Calculated properties

Task: estimate the HSE06 hybrid DFT result for Ti2SnN (space group R-3m) (cell parameters taken from Ti2GeN).
Answer: calculated band gap 0.00 eV

Task: estimate the r²SCAN+rVV10 result for BaCuAsSe3 (space group P-3).
Answer: calculated band gap 1.42 eV

Q: What does r²SCAN+U give for CaMg30CrO32 (space group P4/mmm)?
A: The calculated band gap is 1.64 eV.

Task: estimate the r2SCAN meta-GGA result for Tl6Si5 (space group R-3c).
Answer: calculated band gap 0.00 eV

Q: What does HSE06 hybrid DFT give for Na4V2O7 (space group C2/m)?
A: The calculated band gap is 4.91 eV.

Q: What does HSE06 hybrid DFT give for CaSi2B2O8 (space group P-3)?
A: The calculated band gap is 8.01 eV.

Q: What does AM05 give for Y2ZnIn (space group P4/mmm)?
A: The calculated band gap is 0.00 eV.

Q: What does HSE06 hybrid DFT give for NbMoS4 (space group Pm)?
A: The calculated band gap is 0.60 eV.

Task: estimate the r²SCAN+rVV10 result for Ba4PCl5 (space group Immm).
Answer: calculated band gap 1.79 eV

Task: estimate the B3LYP result for Cu2MgSiS4 (space group Pmn21) (r2SCAN-optimized structure).
Answer: calculated band gap 3.43 eV
Experimentally, it has an optical gap of 3.2 eV (at an unstated temperature, by diffuse reflectance).

Q: What does r2SCAN meta-GGA give for Ba2Sr3Mg2 (space group Cmmm)?
A: The calculated band gap is 0.00 eV.

Task: estimate the HSE06 hybrid DFT result for Cs4SnGe3Br12 (space group Im-3m).
Answer: calculated band gap 0.77 eV

Q: What does HSE06 hybrid DFT give for CaSnN2 (space group I-42d)?
A: The calculated band gap is 2.39 eV.
In the lab, CaSnN2 (R-3m) shows a band gap of 2.3 eV (UV-vis diffuse reflectance).

Q: What does HSE06 hybrid DFT give for beta-barium fluorozirconate (under biaxial strain of +3% in the (001) plane, other dimensions fixed)?
A: The calculated band gap is 8.60 eV.

Q: What does HSE06 hybrid DFT give for Rb3W2O8 (space group C2/m)?
A: The calculated band gap is 2.53 eV.

Q: What does r2SCAN meta-GGA give for Ta3Mo13 (space group Amm2)?
A: The calculated band gap is 0.00 eV.

Task: estimate the HSE06 hybrid DFT result for Cr4Mn2Zn3N3 (space group C2/c).
Answer: calculated band gap 0.00 eV

Task: estimate the r²SCANh result for ordered Sc0.5In0.5N (space group Pmmm).
Answer: calculated band gap 2.25 eV

Q: What does r2SCAN meta-GGA give for ordered In0.5Ga0.5S (space group P21/m) (under biaxial strain of +2.4% in the (010) plane, other dimensions fixed)?
A: The calculated band gap is 1.25 eV.

Q: What does DD-r²SCANH with spin-orbit coupling give for CuAlGeSiAs4 (space group I-4)?
A: The calculated band gap is 1.06 eV.

Q: What does GW (G₀W₀@r²SCAN) give for Sr4SbAsO (space group I4mm)?
A: The calculated band gap is 2.25 eV.

Q: What does HSE06 hybrid DFT give for Y2SeO6 (space group I-42m) (cell parameters taken from Y2SO6)?
A: The calculated band gap is 5.92 eV.

Task: estimate the HSE06 hybrid DFT result for K3SmDy2S6 (space group C2/m) (remark: 4f levels left out).
Answer: calculated band gap 3.19 eV

Q: What does r²SCAN+rVV10 give for Si3S7 (space group P1)?
A: The calculated band gap is 3.00 eV.

Task: estimate the HSE06 hybrid DFT result for LiLaNiP2 (space group P4/nmm).
Answer: calculated band gap 0.00 eV

Task: estimate the MS-PBEl result for CaFeCoC2 (space group I-4m2).
Answer: calculated band gap 0.00 eV

Task: estimate the HSE06 hybrid DFT result for NdMoO4 (space group C2/c) (remark: 4f levels left out).
Answer: calculated band gap 1.33 eV

Task: estimate the HISS result for Mo2TaNbAs6 (space group Cm) (under 3 GPa pressure).
Answer: calculated band gap 0.00 eV

Task: estimate the GFN1-xTB (tight binding) result for 4H-germanium (initial symmetry P63/mmc).
Answer: calculated band gap 0.00 eV

Task: estimate the HSE06 hybrid DFT result for Bi2RuO5 (space group P21/c).
Answer: calculated band gap 1.66 eV

Task: estimate the WC result for a (10-10)-oriented Mg6Rh2Pd surface (space group P-3m1) (film thickness 7.8 Å).
Answer: calculated band gap 0.00 eV

Q: What does r2SCAN meta-GGA give for Li3WO4(OH) (space group Cc)?
A: The calculated band gap is 3.95 eV.